Computed values

| Crystal | Space group | Case | Theory | Remark | Result | experiment |
|---|---|---|---|---|---|---|
| MoGe2(100) on Ti2AlN(0001) | - | - | r2SCAN+rVV10 | - | work of interfacial separation 4.21 J m-2; smallest cross-interface atomic separation 2.37 Å; ΔΦ (MoGe2 relative to Ti2AlN) -0.01 eV | - |
| rhombohedral Ba2La2ZnW2O12 | R-3 | - | GW (G₀W₀@r2SCAN) | - | theoretical Eg 5.2 eV | band gap = 3.75 eV (powder, diffuse reflectance) |
| tetragonal HfTa3Ga4Sb4 | I4mm | - | r2SCAN | - | crystal density 10.52 g/cm³; avg. NN distance rNN 2.765 Å; unit-cell edge length a 5.279 Å; mean distance d_avg of the 9 nearest atoms from the Ta site 2.861 Å | - |
| trigonal Sb2Se | P-3m1 | - | r2SCAN+D4 | - | average volume per atom 29 Å3/atom | - |
| TaNb2Sn | P42/mmc | - | r2SCAN | - | single-crystal elastic constant C11 291 GPa; single-crystal elastic constant C12 133 GPa; single-crystal elastic constant C13 112 GPa; single-crystal elastic constant C33 310 GPa; single-crystal elastic constant C44 34.6 GPa; single-crystal elastic constant C66 25.9 GPa | - |
| hexagonal Fe2Ga2S5 | P63/mmc | - | r2SCAN+rVV10 | - | magnetic moment 0.0 μB/atom | - |
| hexagonal Sc8IrIn3 | P63mc | - | r2SCAN | - | NN Sc–Ir separation 2.62 Å; NN Sc–In separation 2.89 Å | - |
| trigonal La6MnGe2S14 | P3 | neutral vacant lanthanum site (Va_La), site 3d at 0.36 0.23 0.51, La-rich | r2SCAN | - | defect formation energy without geometry optimisation 9.53 eV; ΔM_tot 1 Bohr magnetons | - |
| orthorhombic SrCaSnN | Cmcm | - | r2SCAN | - | unscreened Drude plasma energy 3.72 eV; lowest bare plasma energy over all polarisations 0.54 eV; lowest plasmon energy 12.03 eV; interband absorption edge 0.70 eV; solar absorptance of an opaque sample 53 %; luminous transmittance T_lum for a 10 nm thin film 41 % | - |
| tetragonal AgAlSiSe4 | I-4 | vanadium on the aluminum site | DD-RSH-CAM | - | charge-state transition level (0/1−) referenced to the VBM 1.55 eV; charge-state transition level (0/1−) under the CBM 1.90 eV | - |
| NiGa4 | Im-3m | - | r2SCAN | - | electric field gradient (EFG) Vzz at nickel nuclei 0.00 ×10²¹ V/m²; electric field gradient (EFG) Vzz at gallium nuclei -10.4 ×10²¹ V/m²; asymmetry parameter of the electric field gradient at Ga 0.00; abs(CQ) for Ga 43.1 MHz; highest Ga NQR frequency 21.5 MHz | - |
| monoclinic YSO | Cm | - | HSE06 | - | O-site bond distance averaged over the first neighbor shell 2.215 Å | - |
| monoclinic Y4AuTe2Se | P2/m | - | r2SCAN+rVV10 | - | single-crystal elastic constant C11 113 GPa; single-crystal elastic constant C12 38.8 GPa; single-crystal elastic constant C13 50.1 GPa; single-crystal elastic constant C22 115 GPa; single-crystal elastic constant C23 53.0 GPa; single-crystal elastic constant C33 98.5 GPa | - |
| tetragonal Ca2RhPtN | P4/mmm | - | r2SCAN | - | width of the energy range where the principal components of Re ε differ in sign 0.00 eV; mean imaginary dielectric constant ε₂ due to interband transitions at wavelengths of 800 to 2500 nm 29 | - |
| α-Hf(HPO4)2·H2O | - | - | r2SCAN+rVV10 | - | enthalpy of formation -2.2 eV/atom | - |
| tetragonal TiPt8 | I4/mmm | - | r2SCAN | - | density of states at the Fermi energy including spin-orbit interaction 0.95 per eV per atom; E_coh (SOC) 5.56 eV/atom | - |
| pyrochlore Sc2Si2O7 | Fd-3m | +2.25% shear strain between [001] and [110] | HSE03 | - | theoretical Eg 5.3 eV | - |
| Ga0.5625Al0.4375N/Ga0.6875Al0.3125N, pseudomorphic on GaN(0001) | - | - | HSE06+SOC | - | CBM of Ga0.6875Al0.3125N relative to Ga0.5625Al0.4375N -0.151 eV; theoretical bandgap of Ga0.5625Al0.4375N 4.003 eV; theoretical bandgap of Ga0.6875Al0.3125N 3.795 eV | - |
| R-3m Bi2Te2S(0001) on I41/amd GdVO4(100) | - | - | r2SCAN+rVV10 | - | work of interfacial separation 0.31 J m-2; smallest cross-interface atomic separation 3.12 Å; interface dipole Δ -0.18 eV | - |
| orthorhombic CuAuIn2S4 | Fmm2 | copper antisite on the indium site (Cu_In) | r2SCAN with HSE06 band edges | further charges may be stable | number of singly occupied orbitals in the 0 charge state 2; number of singly occupied orbitals in the -1 charge state 1; number of singly occupied orbitals in the -2 charge state 0.00 | - |
| monoclinic Cu2SiTe3 | Cc | vacant tellurium site (Va_Te), site 4a at 0.39 0.42 0.13, in the growth that favours it most | r2SCAN+rVV10 with HSE06 band edges | further charges may be stable | charge-state 0 formation energy (EF at the VB maximum) 2.04 eV | - |
| ZrTaC | C2/m | - | r2SCAN | - | absorptive part of the interband relative permittivity at 3 eV 12; absorptive part of the interband relative permittivity at 5 eV 10 | - |
| orthorhombic Y7Co2Bi2 | Imm2 | - | r2SCAN | - | Bader volume averaged over Y sites 20.7 Å³; Bader volume averaged over Co sites 36.2 Å³; Bader volume averaged over Bi sites 43.0 Å³ | - |
| orthorhombic LaBO3 | Ama2 | - | r2SCAN+SOC | - | r2SCAN band gap with spin-orbit coupling 4.70 eV | - |